Gadolinium's electron affinity is 0.21 eV. Tables give the electron affinity of terbium as 0.13 eV. What is the electron affinity of dysprosium? It is 0.015 eV. What is the electron affinity of ytterbium? It is zero or negative, since the atom doesn't bind an extra electron.